When MnSc2UO8 (Cmmm) is calculated with DFT-HSE06, the computed energy band gap is 2.8 eV.
We ran DFT-HSE06 on Mn2TeSe3 (P-3m1) and found that its computed energy band gap is 0.0 eV.
We ran r²SCANh on NaThTaO5 (P4/nmm, #129) and found that its computed energy band gap is 5.9 eV.
We ran DFT-r2SCAN on PbTi2SnO6 (R3m, #160) and found that its computed energy band gap is 1.9 eV.
We ran DFT-HSE06 on a (10-10) film of Ti2NiAl3 (about 9 Å thick (on the ordered crystal's own axes), with Si for the outermost Al) and found that its computed energy band gap is 0.0 eV.
We ran DFT-HSE06 on Ca4Zn2N2AsP (Pm) (on the lattice of Sr4Zn2N2AsP) and found that its computed energy band gap is 1.3 eV.
When Sr4Ag3Mn2O4S4 (Ibam, #72) is calculated with DFT-r2SCAN, the computed energy band gap is 0.0 eV.
We ran DFT-HSE06 on Cs3AuGe4 (Pmmn) and found that its computed energy band gap is 1.3 eV.
We ran TASK on InGa3Se3S (Pm) and found that its computed energy band gap is 2.1 eV.
When Ag3NbTe4 (P-43m, #215) is calculated with HSE06 with spin-orbit coupling, the computed energy band gap is 1.5 eV.
When Ba2CoNbO6 (I4/mmm, #139) is calculated with DFT-HSE06, the computed energy band gap is 2.6 eV.
We ran GW (G0W0@r²SCAN) on CsSrSi2NH6F22 (P1, #1) (start: r²SCAN) and found that its computed energy band gap is 10.8 eV.
When the (001) surface of K2NiF4 (I4/mmm) (13.0 Å film) is calculated with sX-LDA (remark: not the ground state), the computed energy band gap is 7.2 eV.
We ran DFT-r2SCAN on Co2NiP (I-4, #82) and found that its computed energy band gap is 0.0 eV.
When tialite (Al2TiO5) (+1.5% isotropic strain within the (100) plane) is calculated with DFT-HSE06, the computed energy band gap is 4.8 eV.
We ran SCAN0 on RbK3Na4S4 (I4mm) (+5.4% shear strain between [100] and [001]) and found that its computed energy band gap is 4.5 eV.
When a (110)-oriented C54-TiSi2 surface (8.2 Å slab) is calculated with DFT-HSE06, the computed energy band gap is 0.0 eV. In experiments on bulk TiSi2 (Fddd), the band gap is 0 eV (a metal, no gap).
When Na3H2At (I4/mmm, #139) (+2% isotropic strain within the (001) plane) is calculated with DFT-PBEsol, the computed energy band gap is 3.0 eV.
We ran DFT-HSE06 on RhV4S8 (P-1, #2) and found that its computed energy band gap is 0.9 eV.
We ran DFT-HSE06 on Li8IrO6 (R-3, #148) and found that its computed energy band gap is 1.6 eV.
When In3PAs2 (Imm2, #44) (-1.6% isotropic strain within the (001) plane) is calculated with DFT (LDA), the computed energy band gap is 0.0 eV. In experiments on unstrained In3PAs2 (alloy, F-43m), the band gap is 0.7 eV (0 K, transmission edge and photoluminescence).
When PbTi2O6 (C2/m, #12) is calculated with GW (G0W0@r²SCAN), the computed energy band gap is 2.2 eV.
When Li2EuPb (Fm-3m, #225) is calculated with DFT-HSE06, the computed energy band gap is 0.0 eV.
When C18H8Ag3N3O3 (C2/c, #15) is calculated with DFT-HSE06, the computed energy band gap is 2.9 eV.